DFT results

We ran r²SCAN on Se8S [P3121] and found that its volume is 29 Å³ per atom.
When Sr<sub>2</sub>CdNpO<sub>6</sub> [P2<sub>1</sub>/c, #14] is calculated with r2SCAN+U, the volume is 15 Å³ per atom.
When Ba<sub>2</sub>ScO<sub>3</sub> [Immm, #71] (+0.75% uniaxial deformation along [001]) is calculated with HSE06, the volume is 18 Å³ per atom.
We ran r²SCAN on Ag<sub>2</sub>HfS<sub>3</sub> [C2/m, #12] and found that its volume is 20 Å³ per atom. Experiment gives Ag2HfS3 (Cmce) a volume of 20.21 Å³/atom (diffraction).
We ran r2SCAN+rVV10 on CsCeS<sub>2</sub>F [P2<sub>1</sub>/m, #11] and found that its volume is 30 Å³ per atom.
When CuGe<sub>4</sub> [P3<sub>1</sub>21, #152] is calculated with r2SCAN+rVV10, the volume is 18 Å³ per atom.
We ran PBEsol on Mn<sub>2</sub>Fe<sub>3</sub>Pd<sub>2</sub> [I4mm, #107] and found that its volume is 12 Å³ per atom.
When CuCd2(PO4)2 [P-1] is calculated with r2SCAN+U, the volume is 13 Å³ per atom. Experimentally, CuCd2(PO4)2 (P-1) has a volume of 12.51 Å³/atom (295 K, diffraction).